compound; symmetry; theory; remark; result; lab value
Li17Mg18Ni4; I4/mmm; r2SCAN; the magnetic order is undecided; "maximum on-site magnetic moment 0.38 μ_B; magnetization 0.00 T; Fermi-level spin polarization magnitude 0.00 %"; -
Cr2TiGeSe6; Fdd2; r2SCAN; -; "maximum on-site magnetic moment 2.94 μ_B; magnetization 0.32 T; min(E_non-FM) − EFM 17 meV per magnetic atom"; -
Cr; Im-3m; r2SCAN; -; "maximum on-site magnetic moment 2.51 μ_B; magnetization 0.00 T; Fermi-level spin polarization magnitude 0.00 %; min(E_non-FM) − EFM -262.5 meV per magnetic atom"; ordered moment 0.4 μB (for Cr, neutron diffraction)
PdC; P-3; r²SCAN+rVV10; the magnetic order is undecided; "maximum on-site magnetic moment 0.48 μ_B; magnetization 0.21 T; Fermi-level spin polarization magnitude 79 %; min(E_non-FM) − EFM 0.0 meV per magnetic atom"; -
LaCuO3; R-3c; r²SCAN+rVV10; -; "maximum on-site magnetic moment 0.71 μ_B; magnetization 0.00 T; min(E_non-FM) − EFM -88 meV per magnetic atom"; -
Lu2MoO5; P-1; r2SCAN; -; "maximum on-site magnetic moment 0.27 μ_B; magnetization 0.02 T; min(E_non-FM) − EFM -2 meV per magnetic atom"; -
ScFe6Al6; Immm; r2SCAN; -; "maximum on-site magnetic moment 2.20 μ_B; magnetization 0.76 T; Fermi-level spin polarization magnitude 0.00 %; min(E_non-FM) − EFM 5 meV per magnetic atom"; -
HgNi6O7; P-3m1; r²SCAN+U; -; "maximum on-site magnetic moment 1.67 μ_B; magnetization 0.00 T; min(E_non-FM) − EFM -88 meV per magnetic atom"; -
γ′-Fe4N; Pm-3m; r2SCAN; -; "maximum on-site magnetic moment 3.12 μ_B; magnetization 2.33 T; Fermi-level spin polarization magnitude 60 %; min(E_non-FM) − EFM 272 meV per magnetic atom"; ordered moment 2 μB (perovskite type, for Fe, Fe(f) site), saturation magnetisation 1.89 T (cubic, 298 K)
orthorhombic GdScO3; -; r2SCAN; -; "maximum on-site magnetic moment 6.85 μ_B; magnetization 0.00 T; min(E_non-FM) − EFM -2 meV per magnetic atom"; -
CsFeMoO5; P2_1; r2SCAN; -; "maximum on-site magnetic moment 3.48 μ_B; magnetization 0.00 T; min(E_non-FM) − EFM -340.4 meV per magnetic atom"; -
Sr2NiRh; P2_1/m; r2SCAN; -; "maximum on-site magnetic moment 0.50 μ_B; magnetization 0.00 T; Fermi-level spin polarization magnitude 0.00 %; min(E_non-FM) − EFM -8 meV per magnetic atom"; -
V2MoS6; P63/mmc; r²SCAN+rVV10; the magnetic order is undecided; "maximum on-site magnetic moment 0.91 μ_B; magnetization 0.00 T; Fermi-level spin polarization magnitude 0.00 %; min(E_non-FM) − EFM 0.0 meV per magnetic atom"; -
ScCo3B; Pm-3m; r2SCAN; the magnetic order is undecided; "maximum on-site magnetic moment 1.06 μ_B; magnetization 0.07 T; Fermi-level spin polarization magnitude 2 %; min(E_non-FM) − EFM -1 meV per magnetic atom"; -
Sc2IrO6; P321; r2SCAN; -; "maximum on-site magnetic moment 1.14 μ_B; magnetization 0.00 T; min(E_non-FM) − EFM -54 meV per magnetic atom"; -
K3GdBr6; P2_1/c; r2SCAN; the magnetic order is undecided; "maximum on-site magnetic moment 6.97 μ_B; magnetization 0.22 T; min(E_non-FM) − EFM 0.0 meV per magnetic atom"; -
Sr3Sc2O7; I4/mmm; r2SCAN; the magnetic order is undecided; "maximum on-site magnetic moment 0.41 μ_B; magnetization 0.13 T; Fermi-level spin polarization magnitude 100 %; min(E_non-FM) − EFM 4 meV per magnetic atom"; -
MnAl2O4 spinel; Fd-3m; HSE06; -; "maximum on-site magnetic moment 4.01 μ_B; magnetization 0.00 T; min(E_non-FM) − EFM -29 meV per magnetic atom"; ordered moment 3.3 μB (spinel, for Mn, neutron diffraction)
SrCo2F6; P-31m; r²SCAN+U; the magnetic order is undecided; "maximum on-site magnetic moment 2.65 μ_B; magnetization 0.54 T; min(E_non-FM) − EFM 0.0 meV per magnetic atom"; -
BiMnO3; P21/m; r²SCAN+U; -; "maximum on-site magnetic moment 3.32 μ_B; magnetization 0.00 T; min(E_non-FM) − EFM -46 meV per magnetic atom"; "BiMnO3 (monoclinic distorted perovskite, C2/c): saturation moment per atom 0.784 μB (magnetization); BiMnO3 (monoclinic perovskite, C2): ordered moment 3.2 μB (for Mn, 20 K, neutron powder diffraction)"
FeWO4; P-1; HSE06; -; "maximum on-site magnetic moment 3.43 μ_B; magnetization 0.00 T; min(E_non-FM) − EFM -7 meV per magnetic atom"; FeWO4 (P2/c): ordered moment 4.75 μB (for Fe, 30 K, neutron powder diffraction)
Cu2Ru2O5; P1; r2SCAN; -; "maximum on-site magnetic moment 0.88 μ_B; magnetization 0.01 T; Fermi-level spin polarization magnitude 8 %"; -
Mg2Sc3CrS8; R-3m; r2SCAN; -; "maximum on-site magnetic moment 2.80 μ_B; magnetization 0.00 T; min(E_non-FM) − EFM -5 meV per magnetic atom"; -
Cs2TlFeF6; Fm-3m; r²SCAN+U; -; "maximum on-site magnetic moment 4.08 μ_B; magnetization 0.00 T; min(E_non-FM) − EFM -4 meV per magnetic atom"; -
La4Tc3O10(OH)4; C2; r²SCAN+rVV10; -; "maximum on-site magnetic moment 1.71 μ_B; magnetization 0.00 T; min(E_non-FM) − EFM -39 meV per magnetic atom"; -
Cs2Mn2InAsF6; C222_1; r²SCANh; -; "maximum on-site magnetic moment 4.25 μ_B; magnetization 0.00 T; min(E_non-FM) − EFM -18 meV per magnetic atom"; -
Y2CrSbO7; Imma; r2SCAN; the magnetic order is undecided; "maximum on-site magnetic moment 2.46 μ_B; magnetization 0.26 T; min(E_non-FM) − EFM 0.0 meV per magnetic atom"; Y2CrSbO7 (pyrochlore, Cr/Sb disordered, Fd-3m): saturation moment per atom 0.2355 μB (powder, in a saturating field, SQUID magnetometry)
BiV3O6; Cc; r²SCAN+U+rVV10; -; "maximum on-site magnetic moment 1.50 μ_B; magnetization 0.00 T; min(E_non-FM) − EFM -71 meV per magnetic atom"; -
FeGaGe2; P4/nmm; r2SCAN; -; "maximum on-site magnetic moment 2.13 μ_B; magnetization 0.00 T; Fermi-level spin polarization magnitude 0.00 %; min(E_non-FM) − EFM -28 meV per magnetic atom"; -
Ag2Ta2Se5; P-1; r²SCAN+rVV10; -; "maximum on-site magnetic moment 0.39 μ_B; magnetization 0.00 T; Fermi-level spin polarization magnitude 0.00 %; min(E_non-FM) − EFM -6 meV per magnetic atom"; -
VO; P4_2/mmc; r²SCAN+U; -; "maximum on-site magnetic moment 1.80 μ_B; magnetization 0.00 T; min(E_non-FM) − EFM -124 meV per magnetic atom"; -
CrP; Pnma; r2SCAN; -; "maximum on-site magnetic moment 2.33 μ_B; magnetization 0.00 T; Fermi-level spin polarization magnitude 0.00 %; min(E_non-FM) − EFM -73 meV per magnetic atom"; -